DFT results

AgMgBi (space group C2/m) | PBEsol | lowest optical phonon at the zone centre (negative if imaginary) 33.10 cm⁻¹
HgKN3O6 (space group R3, rhombohedral) | CAM-B3LYP | computed band gap 6.1 eV
CaNi4SbAs2 (space group P4/mmm) | r²SCAN | unscreened plasma energy of free electrons 4.46 eV | least unscreened plasma energy over polarisations 3.59 eV | lowest plasmon 16.54 eV | plasmonic quality −ε1/ε2 at 633 nm 0.12 | sunlight absorbed by an opaque piece 45 % | daylight through a 10 nm film 38 %
V3N2 (space group R-3c, rhombohedral), with the lattice vectors of Nb3N2 | HSE06 | density of states within about 0.2 eV of the Fermi level 0.525 states/eV per atom
Zn4FeSc5 (space group P4/mmm, tetragonal) | r²SCAN | plasma frequency 3.61 eV | rms Fermi velocity 3.30 ×10⁵ m/s | resistivity times mean free path 13.7 ×10⁻¹⁶ Ω m² | lowest plasma frequency 1.75 eV | highest plasma frequency 4.25 eV | resistivity times mean free path along best axis 10.3 ×10⁻¹⁶ Ω m²
black orthorhombic PbCsI3 | r2SCAN+rVV10 | volume 47 Å³/atom; vs measured: volume = 44.39 Å³/atom (293 K, diffraction)
Pt2ZnGa4 (space group R-3m) | r²SCAN | absorption of a small sphere in water (400 to 700 nm) 21 μm²/μm³ | absorption of a small sphere in water (700 to 1350 nm) 3.6 μm²/μm³
NaTlCdS2 (space group C2/m) | PET-OMAD-S (machine-learned potential) | lowest optical phonon at the zone centre (negative if imaginary) 31.72 cm⁻¹
SiGe(110) contacted by NiGa | r2SCAN with HSE06 band edges (remark: this method failed its lab check) | electron barrier 0.66 eV | hole barrier 0.37 eV
VNi3Ir (space group Cm) | r²SCAN | field gradient Vzz (V) 1.56 ×10²¹ V/m² | field gradient's asymmetry (V) 0.93 | quadrupole coupling size (V) 1.96 MHz | highest NQR line (V) 0.380 MHz
NbKRb2O4 (space group I-42m, tetragonal) | HSE06 | formation energy -2.2 eV/atom
Cd2SnO4 (space group Pbam), on the r2SCAN structure | CAM-B3LYP | computed band gap 5.0 eV
MgSn2F6 (space group P21/c), electrons | r2SCAN with spin–orbit coupling | Seebeck coefficient at 300 K (doping 1e+18 per cm³) -555 μV/K | Seebeck coefficient at 300 K (doping 1e+19 per cm³) -359 μV/K | Seebeck coefficient at 300 K (doping 1e+20 per cm³) -182 μV/K | Seebeck coefficient at 300 K (doping 1e+21 per cm³) -58 μV/K
PdUSb2 (space group P4/nmm, tetragonal) | r²SCAN | net magnetic moment 0.0 μB/atom
Ce3Si2S8Cl (space group C2/c, monoclinic) | r²SCAN | largest spin moment within a sphere 0.99 μB
ZnC4O4·2H2O (space group C2/c) | r²SCAN | hydrostatic bulk modulus 24.5 GPa
AgBa4F10 (space group R-3m, rhombohedral) | r²SCAN | energy above hull 55 meV/atom | cohesive energy 4.88 eV/atom | density 5.08 g/cm³
Mo2Mg2C (space group P-3m1, trigonal) | r²SCAN | formation energy 0.0 eV/atom
LiNbO3-type ZnTiO3 (space group R3c), +1.5% biaxial strain in the (0001) plane | PBEsol | static dielectric constant 43; vs measured: unstrained ZnTiO3 (ilmenite, R-3): static permittivity = 21 (ceramic, microwave, about 10 GHz)
Y2RhSi3 (space group P63/mmc) | r²SCAN | resistivity times mean free path along worst axis 33.9 ×10⁻¹⁶ Ω m²
FeMn5MgO12 (space group P1, triclinic) | r2SCAN+U+rVV10 | site moments (Fe) -3.94 μB
TaGaZn2N4 (space group I-42m, tetragonal) | r²SCAN | density 7.45 g/cm³ | energy above competing phases 22 meV/atom | cohesive energy 4.77 eV/atom
BiGaBa2Sb (space group Pmmn, orthorhombic) | r2SCAN+rVV10 | field gradient Vzz (Sb) 21.8 ×10²¹ V/m² | field gradient's asymmetry (Sb) 0.54 | quadrupole coupling size (Sb) 287 MHz | highest NQR line (Sb) 81.8 MHz
AuIn (space group P63/mmc) | SevenNet-0 (machine-learned potential) | lowest optical phonon at the zone centre (negative if imaginary) 41.30 cm⁻¹